{"formula": "LiBTeO5", "sg": "P-1", "xc": "r²SCAN", "formation energy [eV/atom]": -1.77}
{"formula": "TiGe7O16", "sg": "Immm, no. 71", "xc": "HSE06", "high-frequency dielectric constant": 4.10, "lowest zone-center optical phonon frequency [cm⁻¹]": 114, "maximum phonon frequency ω_max at Γ (with NAC) [cm⁻¹]": 870}
{"formula": "calcite-type CrBO3", "xc": "r2SCAN+U", "hole effective mass in the ab plane [m₀]": 3.5, "c-axis hole effective mass [m₀]": 1.5}
{"formula": "Au7Ga5", "sg": "P-1, no. 2", "xc": "r²SCAN", "cell volume per atom [Å³ per atom]": 17.7}
{"formula": "LuOBr", "sg": "R-3m, no. 166", "xc": "r2SCAN+rVV10", "Br 4p orbital occupancy per atom": 5.3, "bromine 4p band centre (filled states only, valence band top at zero) [eV]": -1.54}
{"formula": "BaSrSn2Te4", "sg": "P2/m", "xc": "r2SCAN+SOC", "cell volume per atom [Å³ per atom]": 36.9}
{"formula": "MnRu5Ga4", "sg": "P4/mmm, no. 123", "case": "at the lattice parameters of MnCo5Ga4", "xc": "r²SCAN", "density of states within about 0.2 eV of the Fermi energy [states/eV per atom]": 0.561, "spin polarisation in the vicinity of the Fermi level [%]": 17.29, "Voigt–Reuss–Hill shear modulus [GPa]": 175.4, "isotropic Young's modulus in the Voigt–Reuss–Hill (VRH) scheme [GPa]": 461.2, "C11 [GPa]": 567.0, "C12 [GPa]": 333.4}
{"formula": "Mn5Fe3Si16", "sg": "P4/mmm, no. 123", "xc": "r²SCAN", "bulk elastic modulus [GPa]": 189}
{"formula": "AgPSe3", "sg": "C2/m, no. 12", "xc": "r2SCAN+rVV10", "remark": "elastically unstable", "C11 [GPa]": 61.6, "C12 [GPa]": 25.0, "C13 [GPa]": 30.8, "C22 [GPa]": 44.5, "C23 [GPa]": 20.1, "C33 [GPa]": 45.8}
{"formula": "Al0.75In0.25N/AlN heterojunction, (10−10) orientation, at the in-plane lattice constant of Al0.75Ga0.25N", "xc": "HSE06+SOC", "theoretical E_g(second layer) [eV]": 5.57}
{"formula": "wolframite InTaO4", "sg": "P2/c", "experiment": "volume = 11.98 Å³/atom (diffraction)", "xc": "r²SCAN", "cell volume per atom [Å³ per atom]": 12.1}
{"formula": "Tl3Bi2AsTe6", "sg": "C2/m", "xc": "r2SCAN+rVV10", "formation energy [eV/atom]": -0.26}
{"formula": "NdCd", "sg": "Pm-3m, no. 221", "xc": "r²SCAN", "site-projected moment m(Nd), neglecting 4f moments [μ_B]": 0.23, "site-projected moment m(Cd), neglecting 4f moments [μ_B]": 0.03}
{"formula": "Sr2CaCu9", "sg": "R-3m, no. 166", "xc": "r²SCAN", "Cu 3d orbital occupancy per atom": 9.8, "occupied Cu 3d band centre relative to E_F [eV]": -3.03}
{"formula": "Ni (100)/1L MoSSe (Se side down) contact", "xc": "r2SCAN+rVV10", "unrelaxed work of adhesion [J/m²]": 1.44, "interfacial separation d_int [angstrom]": 2.17, "work function Φ of the contact [eV]": 5.05, "vacuum level shift on adding the 2D layer [eV]": 0.192}
{"formula": "AlGeO3", "sg": "P-31m", "case": "(10-10) surface, 4.2 Å film", "xc": "HSE06+BSE", "exciton binding energy (lowest direct state) [eV]": 1.759, "lowest dipole-allowed exciton energy [eV]": 2.581}